Computed values

Q: What does HSE06 + spin-orbit coupling give for mobile electrons in monoclinic YAgMgTe3 (P21/m)?
A: The maximum power factor per unit relaxation time (PF/τ) at 300 K is 4.3 ×10¹⁰ W/(m K² s), the maximum power factor per unit relaxation time (PF/τ) at 600 K is 10 ×10¹⁰ W/(m K² s) and the maximum power factor per unit relaxation time (PF/τ) at 900 K is 16 ×10¹⁰ W/(m K² s).

In experiments on Cd0.25Zn0.75O (alloy, P63mc), the band gap is 2.46 eV (film, near-band-edge luminescence).
Q: What does hybrid DFT (HSE06) give for rhombohedral ordered Cd0.25Zn0.75O (R-3m) (+1% biaxial strain in the (0001) plane)?
A: The calculated bandgap is 1.85 eV.

Q: What does hybrid DFT (HSE06) give for orthorhombic Pb2FeOsO6 (Imma)?
A: The mean atomic volume is 13.7 A^3/atom.

Task: estimate the r²SCAN+U result for monoclinic Fe2GaO4 (C2/c).
Answer: number of electrons in occupied 3d states per Fe atom 5.9, normalized first moment of the occupied Fe 3d projected density of states about the VBM -5.44 eV, number of electrons in occupied 4s states per Ga atom 0.5, normalized first moment of the occupied Ga 4s projected density of states about the VBM -7.67 eV, number of electrons in occupied 4p states per Ga atom 0.7 and normalized first moment of the occupied Ga 4p projected density of states about the VBM -5.64 eV

Q: What does DFT (r2SCAN) give for hexagonal GdHTe (P-6m2)?
A: The mean atomic volume is 20.1 A^3/atom.

Q: What does HSE06 with spin-orbit coupling where it matters, at 300 K give for chalcopyrite silver indium selenide (I-42d)?
A: The conduction-band DOS effective mass from HSE06 is 0.10 m_e.

Q: What does DFT (r2SCAN) give for orthorhombic Rh6Zn5Sb (Immm)?
A: The stiffness matrix element C11 is 324 GPa, the stiffness matrix element C12 is 152 GPa, the stiffness matrix element C13 is 111 GPa, the stiffness matrix element C22 is 278 GPa, the stiffness matrix element C23 is 150 GPa and the stiffness matrix element C33 is 318 GPa.

Task: estimate the r²SCAN+rVV10 with HSE06 band edges result for the orthorhombic ScGe2(010)/triclinic CaGe2O5(010) contact (remark: this method failed a lab check: a barrier's change between two metals on one substrate).
Answer: n-type Schottky barrier height 0.29 eV and p-type Schottky barrier height 4.38 eV

Task: estimate the DFT (r2SCAN) result for tetragonal Ti3PdZn2 (P4mm).
Answer: stiffness matrix element C11 176 GPa, stiffness matrix element C12 126 GPa, stiffness matrix element C13 115 GPa, stiffness matrix element C33 171 GPa, stiffness matrix element C44 98.6 GPa and stiffness matrix element C66 111 GPa

Q: What does r²SCAN+rVV10 give for monoclinic C12H8CuN4O2 (P21)?
A: The volume magnetization μ_0M is 0.041 T.

Experimentally, NbO2 (I41/a) at ambient pressure has a density of 5.9 g/cm³ (single crystal, 293 K). Experimentally, NbO2 (tetragonal, distorted rutile superstructure, I41/a) at ambient pressure has a = 13.71, c = 5.985 Å (X-ray diffraction).
Q: What does hybrid DFT (HSE06) give for α-NbO2 (I41/a) (at 3 GPa)?
A: The length of lattice vector a is 13.65 Å, the unit-cell parameter c is 5.920 Å, the mass per unit volume is 6.018 g/cm³, the ⟨d_NN⟩ is 1.942 Å, the shortest O nearest-neighbour distance is 1.909 Å and the maximum first-shell O–neighbour separation r_max is 2.157 Å.

Q: What does DFT (r2SCAN) give for La2Cu3Zn5 (P-4m2)?
A: The bulk resistivity times mean free path along the axis where the product is largest is 23.9 ×10⁻¹⁶ Ω m².